First-principles data

[PET-OMAD, harmonic (on a structure that the potential relaxed and DFT didn't)] BeZnSn2Sb4 (I-42m): edge ratio ν_high/ν_low of the lowest-lying vibrational band gap predicted by an ML potential (1 for a gapless spectrum) = 1.95, zero-point energy from a machine-learned potential = 29.5 meV per atom, MLIP vibrational entropy S_vib at 298 K = 312.8 J/(mol K), harmonic heat capacity at 298 K by a learned potential = 186.4 J/(mol K)
[r²SCAN, harmonic, at constant volume] rhombohedral Ca4SiO6 (R-3c), element: Ca: harmonic heat capacity C_V at 298 K (r2SCAN) = 210 J/(mol K)
[DFT (LDA)] galena (lead sulfide) (PbS): mean linear expansion coefficient α at 300 K = 16.52 10⁻⁶/K, mean Gruneisen parameter ⟨γ⟩ (300 K) = 2.019, Cp (300 K) = 49.62 J/(mol K), S(298.15 K) = 86.78 J/(mol K); vs observed: linear thermal expansion coefficient = 19 10⁻⁶/K (galena, 300 K), Grüneisen parameter = 1.9 (polycrystal, 340 K, approximate value), heat capacity = 49.6 J/(mol K) (galena, 273 K), standard entropy = 91.2 J/(mol K) (298.15 K, evaluated compilation)
[PET-MAD, harmonic (on a structure that the potential relaxed and DFT didn't)] rhombohedral Bi7O12 (R-3): edge ratio ν_high/ν_low of the lowest-lying vibrational band gap predicted by an ML potential (1 for a gapless spectrum) = 1.02, zero-point energy from a machine-learned potential = 44.6 meV per atom, MLIP vibrational entropy S_vib at 298 K = 559 J/(mol K), harmonic heat capacity at 298 K by a learned potential = 412 J/(mol K)
[a learned potential, quasi-harmonic to first order, at constant pressure, on a structure that the potential relaxed and DFT didn't] tetragonal Ni2NdAs2 (P4/nmm): heat capacity at constant pressure at 300 K by a learned potential = 120.5 J/(mol K)
[PET-OMAD, harmonic (on a structure that the potential relaxed and DFT didn't)] monoclinic TlBSe3 (Cc): edge ratio ν_high/ν_low of the lowest-lying vibrational band gap predicted by an ML potential (1 for a gapless spectrum) = 1.12, zero-point energy from a machine-learned potential = 38.7 meV per atom, MLIP vibrational entropy S_vib at 298 K = 197.5 J/(mol K), harmonic heat capacity at 298 K by a learned potential = 109.5 J/(mol K)
[r²SCAN+rVV10, harmonic] rhombohedral Ca2SbI (R-3m): vibrational entropy S_vib at 298 K (r2SCAN) = 172.4 J/(mol K), r2SCAN minimum phonon frequency ω_min over cell-doubling modes (< 0 if imaginary) = 37 cm⁻¹, highest Γ-point phonon frequency without LO-TO splitting (r2SCAN) = 210 cm⁻¹, centre of gravity of the r²SCAN vibrational density of states = 118 cm⁻¹, zero-point energy (r2SCAN) = 21.9 meV per atom, ratio of the frequencies just above and just below the lowest phonon gap in r2SCAN (1 for a gapless spectrum) = 1.47
[PET-OMAD-S (machine-learned potential)] trigonal Al2InP2As (P3m1): lowest zone-center optical phonon frequency (negative if imaginary) = 53.63 cm⁻¹, mean linear expansion coefficient α at 300 K = 3.433 10⁻⁶/K, CTE perpendicular to c at 300 K = 4.027 10⁻⁶/K, linear thermal expansivity along c at 300 K = 2.244 10⁻⁶/K, mean Gruneisen parameter ⟨γ⟩ (300 K) = 0.459, Cp (300 K) = 131.88 J/(mol K)